DFT results

At the an estimate of Ce³⁺'s light (PBEsol ΔSCF and a learned potential's force constants, scaled to measurement) level, YOBr in P4/nmm shows a predicted energy of the 5d–4f luminescence of Ce³⁺ of 3.12 eV.